PET-OMat-S (machine-learned potential) run on Zn2Hg2Se2STe (Pm, no. 6) finished: volume = 27.5 A^3/atom
r2SCAN+rVV10 run on Ba3In4Bi4 (Immm, no. 71) finished: volume-specific absorption cross-section σ_abs/V of a small sphere in H₂O (400–700 nm) = 14 μm²/μm³, volume-specific absorption cross-section σ_abs/V of a small sphere in H₂O (700–1350 nm) = 5.4 μm²/μm³
DFT-r2SCAN run on Y2Ir2ZnAl (Ibam, no. 72) finished: unscreened Drude plasma energy = 3.88 eV, lowest of the three principal unscreened plasma energies = 2.72 eV, lowest plasmon excitation energy = 14.77 eV, LSPR quality factor −ε′/ε″ (λ = 633 nm) = 0.29, absorptance averaged over the solar spectrum in the opaque limit = 40 %, VLT (10 nm film) = 26 %
DFT-r2SCAN run on Ti5Bi (P-62m, no. 189) finished: net magnetization = 0.01 μB per atom
DFT-r2SCAN run on Hf2MnSi2 (C2/m) finished: elastic shear modulus = 95.8 GPa, Young modulus = 234 GPa, negative ratio of transverse to axial strain = 0.22, mass density = 9.64 g cm⁻³, modulus of hydrostatic compression = 139 GPa, universal elastic anisotropy (AU) = 0.38
DFT-r2SCAN run on FeRuSi (P-62m) finished: computed electronic band gap = 0.00 eV
r2SCAN+rVV10 run on Ag2GeSbTe4 (P2/m, no. 10) finished: real part of the dielectric function at 633 nm = 21, absorptive part ε2 of the complex permittivity for 633 nm light = 35
r2SCAN with HSE06 band edges run on alpha-P3N5 (C2/c, no. 15), v_N defect, Wyckoff site 8f, x = 0.13, y = 0.36, z = 0.19 (remark: further charges may be stable) finished: trap level Et − Ev (+/0) = 1.83 eV, trap depth Ec − Et (+/0) = 3.23 eV, trap level Et − Ev (0/−) = 2.54 eV, trap depth Ec − Et (0/−) = 2.51 eV, trap level Et − Ev (−/2−) = 4.16 eV, trap depth Ec − Et (−/2−) = 0.90 eV
DFT-r2SCAN run on SrIrGa2 (R-3m, no. 166) finished: unscreened Drude plasma energy = 4.76 eV, lowest of the three principal unscreened plasma energies = 1.55 eV, lowest plasmon excitation energy = 13.34 eV, LSPR quality factor −ε′/ε″ (λ = 633 nm) = 0.56, absorptance averaged over the solar spectrum in the opaque limit = 44 %, VLT (10 nm film) = 37 %
r2SCAN+rVV10 run on GaAlSe3 (Cmc21, no. 36) finished: CB effective mass mn* within the layers = 0.31 m_e, electron DOS effective mass = 0.80 m_e, effective density of states for electrons at T = 300 K = 1.8e+19 cm⁻³, ΔE to next CB = 0.41 eV, mh = 1.1 m_e, effective hole mass in the layer plane = 1.6 m_e
r2SCAN+rVV10 run on Cs3CdCl5(101) surface (I4/mcm, no. 140), outermost layer a half-occupied layer of Cl, subsurface Cs, from the bulk band edges finished: valence band maximum below the vacuum level = 6.70 eV
DFT-HSE06 run on Bi3InO6 (R-3), Cl on O's site, site 18f at 0.06 0.2 0.39 finished: trap level Et − Ev (+/−) = 2.56 eV, trap depth Ec − Et (+/−) = 0.82 eV
DFT-r2SCAN run on C49 TiGe2 finished: highest phonon energy ħω_max = 35 meV
DFT-HSE06 run on MgCdTeS (R3m, no. 160) finished: computed electronic band gap = 1.61 eV
r2SCAN+SOC run on InAl2Sb3 (Cc, no. 9) finished: spin-orbit split-off energy = 0.68 eV, valence-band spin splitting = 0.00 meV, spin splitting of the conduction band = 7 meV, conduction-band spin-splitting coefficient α = 0.38 eV Å
DFT-r2SCAN run on Hf2V3W (R-3m, no. 166) finished: mass density = 11.5 g cm⁻³
DFT-r2SCAN run on Ti5IrZn2 (I4/mmm, no. 139) finished: Vzz at the Zn nucleus = 0.46 ×10²¹ V/m², (Vxx − Vyy)/Vzz at the Zn site = 0.13, abs(CQ) for Zn = 1.36 MHz, highest Zn NQR frequency = 0.406 MHz
r2SCAN+SOC run on Ag3IBr2 (Imm2, no. 44) finished: spin-orbit split-off energy = 0.31 eV, valence-band spin splitting = 6 meV, valence-band spin-splitting coefficient α = 0.25 eV Å, spin splitting of the conduction band = 0.00 meV
r2SCAN+rVV10 run on melt-quenched amorphous SnO2-ZnO-Ga2O3 (25.9 mol% ZnO and 8.1 mol% Ga2O3, balance SnO2) (remark: a learned potential made the glass) finished: ρ = 6.224 g cm⁻³, Young modulus = 120.946 GPa, mean coordination of the cations = 5.351, average bond length = 2.028 Å, formation energy per atom (E_form) = -1.753 eV per atom
DFT-r2SCAN run on CaPdIn4 (Cmcm, no. 63) finished: DOS at the Fermi level = 0.32 per eV per atom
DFT-r2SCAN run on BaCuF6 (P-1, no. 2) finished: elastic modulus c11 = 90.9 GPa, elastic modulus c12 = 33.6 GPa, elastic modulus c13 = 26.5 GPa, elastic modulus c22 = 56.8 GPa, elastic modulus c23 = 43.4 GPa, elastic modulus c33 = 75.3 GPa
r2SCAN with HSE06 band edges run on CaV2O6 (C2/m, no. 12), Nd_Ca defect (remark: further charges may be stable) finished: ZPL energy for hole capture by the 0 charge state = 3.44 eV, lattice reorganization energy λ (h⁺ capture, initial q = 0) = 0.36 eV, average phonon energy for hole capture in charge state 0 = 98 meV, lower-bound estimate of the Huang–Rhys parameter S for hole trapping in charge state 0 = 3.7, peak photon energy emitted if hole capture by the 0 charge state is radiative = 3.08 eV
r2SCAN+rVV10 run on AgNO2 (C2) finished: elastic modulus c11 = 58.2 GPa, elastic modulus c12 = 46.3 GPa, elastic modulus c13 = 25.8 GPa, elastic modulus c22 = 174 GPa, elastic modulus c23 = 30.4 GPa, elastic modulus c33 = 46.8 GPa
DFT-r2SCAN run on NbNi2Rh (Pmmn, no. 59) finished: product of resistivity and electron mean free path along the least favourable axis = 26.6 ×10⁻¹⁶ Ω m²
HSE06+SOC run on Sr2AgBi (Fm-3m), holes finished: (PF/τ)_max (300 K, abs(S) ≥ 100 μV/K) = 8.2 ×10¹⁰ W/(m K² s), (PF/τ)_max (600 K, abs(S) ≥ 100 μV/K) = 50 ×10¹⁰ W/(m K² s)
DFT-r2SCAN run on Ta10Ga6C(10-11) surface (P-31m, no. 162), outermost layer a half-occupied layer of Ta2C, subsurface TaGa finished: out-of-plane displacement of outer carbon atoms (positive away from the slab centre) = -0.31 Å
Stillinger-Weber (force field) run on ZnSe, uniaxial strain ∥ [111]: -1.5% finished: volume = 22.6 A^3/atom [lab value: unstrained ZnSe (F-43m): volume = 22.55 Å³/atom (diffraction)]
r2SCAN with HSE06 band edges run on Ge(111)–PdAs2 interface (remark: this method failed its lab check) finished: n-type Schottky barrier height = 0.57 eV, p-type Schottky barrier height = 0.08 eV
r2SCAN+rVV10 with HSE06 band edges run on P213 PtAl(100) on P42/nmc ZrO2(001) (remark: this method failed a lab check: a barrier's change between two metals on one substrate) finished: n-type Schottky barrier height = 1.63 eV, p-type Schottky barrier height = 4.07 eV
DFT-r2SCAN run on Th3N4 (R-3m), at 300 K finished: median mean free path of heat-carrying phonons = 28 nm, median vg (heat carriers) = 2.5 km s⁻¹, median relaxation time of heat-carrying phonons = 13 ps
DFT-r2SCAN run on YMg2SnN (P4/mmm) finished: mean Bader charge on yttrium atoms = 1.68 e, mean Bader charge on magnesium atoms = 1.62 e, mean Bader charge on tin atoms = -2.56 e, mean Bader charge on nitrogen atoms = -2.37 e
r2SCAN+rVV10 run on Ba8Bi5Se (I-4, no. 82) finished: volume = 41.2 A^3/atom